Computed values

According to PBEsol, Y<sub>2</sub>Ag<sub>2</sub>ZnHgGa<sub>4</sub> [C222] has a theoretical band gap of 0.00 eV.
At the MS-PBEl level, a (001)-oriented UTcC<sub>2</sub> surface [Pnma] (11.0 Å film) shows a theoretical band gap of 0.00 eV.
According to r2SCAN, GaAl<sub>5</sub>Sb<sub>6</sub> [P31m] has a theoretical band gap of 1.00 eV.
According to HSE06, YBi<sub>2</sub>IrO<sub>8</sub> [Cmmm] has a theoretical band gap of 0.31 eV.
At the HSE06 level, CuC<sub>4</sub>N<sub>6</sub> [P4<sub>2</sub>/mnm] (on the lattice of MnC4N6) shows a theoretical band gap of 3.42 eV.
According to HSE06, MnTh<sub>2</sub>Se<sub>5</sub> [C2/c] has a theoretical band gap of 1.79 eV.
According to HSE06, Rb<sub>3</sub>MnCl<sub>5</sub> [I4/mcm] has a theoretical band gap of 5.69 eV.
At the r2SCAN+SOC level, LaScGa<sub>2</sub> [P4/mmm] (+0.5% uniaxial strain along [001]) shows a theoretical band gap of 0.00 eV.
At the r2SCAN level, Sc<sub>3</sub>Ru<sub>2</sub>Al [P4/mmm] shows a theoretical band gap of 0.00 eV.
According to HSE06, Cs<sub>6</sub>Au<sub>2</sub>ICl<sub>2</sub> [C2/m] has a theoretical band gap of 0.00 eV.
At the HSE06 level, K<sub>2</sub>Ba<sub>3</sub>Nb<sub>2</sub>Re<sub>2</sub>O<sub>13</sub> [I4/mmm] shows a theoretical band gap of 0.00 eV.
At the r2SCAN+rVV10 level, Cs2AlBS4 [Fddd] shows a theoretical band gap of 3.54 eV.
According to AM05, CuSO<sub>4</sub> (cupric sulfate) [Pnma] has a theoretical band gap of 0.30 eV.
At the r2SCANh level, Sr<sub>2</sub>PbSnO<sub>6</sub> [P2<sub>1</sub>/c] shows a theoretical band gap of 2.36 eV.
According to PBEsol, Cu3Al [P4/mmm] has a theoretical band gap of 0.00 eV.
At the HSE06 level, cubic potassium chlorostannate shows a theoretical band gap of 3.72 eV.
At the HSE06 level, BaCaGe [Pnma] shows a theoretical band gap of 0.63 eV.
According to HSE06 with spin-orbit coupling, K3P [P63/mmc] has a theoretical band gap of 0.88 eV.
At the HISS level, Cu<sub>6</sub>BiSn [P-6m2] shows a theoretical band gap of 0.00 eV.
At the HSE06 level, Na4Al3Si3O12Cl [P-43n] shows a theoretical band gap of 6.51 eV.
At the HSE06 level, La<sub>4</sub>SbAs<sub>2</sub>P [P2/m] shows a theoretical band gap of 0.00 eV.
According to vdW-DF-cx, NbPtSe2Te2 [P-3m1] has a theoretical band gap of 0.00 eV.
At the HSE06 level, PaOTeBr [R3m] shows a theoretical band gap of 0.84 eV.
According to HSE06, gamma-trisilicon tetranitride [Fd-3m] (+2% biaxial strain in the (111) plane) has a theoretical band gap of 4.27 eV. As measured, unstrained Si3N4 (Fd-3m) has a band gap of 5.05 eV.
According to PBEsol, Co2Cu5Al [R-3m] (+1.5% uniaxial strain along [0001]) has a theoretical band gap of 0.00 eV.
According to HSE06, Li<sub>2</sub>MgHfSe<sub>4</sub> [P2/m] has a theoretical band gap of 1.53 eV.
According to GW (G0W0 from HSE06), AlPS<sub>2</sub>Te<sub>2</sub> [P1] has a theoretical band gap of 2.16 eV.
According to r2SCAN+rVV10, CsSiCl2F3 [R3] has a theoretical band gap of 6.19 eV.
At the HSE06 level, Hg<sub>2</sub>Mg<sub>3</sub>STe<sub>2</sub>Se<sub>2</sub> [Pm] shows a theoretical band gap of 0.65 eV.
At the HSE06 level, NH<sub>4</sub>CH<sub>2</sub>NS<sub>2</sub> (ammonium carbamodithioate) [Pca2<sub>1</sub>] shows a theoretical band gap of 3.71 eV.
At the r2SCAN+U+rVV10 level, KNaFe<sub>2</sub>I<sub>8</sub> [C2/m] shows a theoretical band gap of 1.38 eV.
According to PBEsol, Cu<sub>2</sub>SiS<sub>3</sub> [Imm2] has a theoretical band gap of 0.15 eV. As measured, Cu2SiS3 (Cc) has a band gap of 2.56 eV (powder).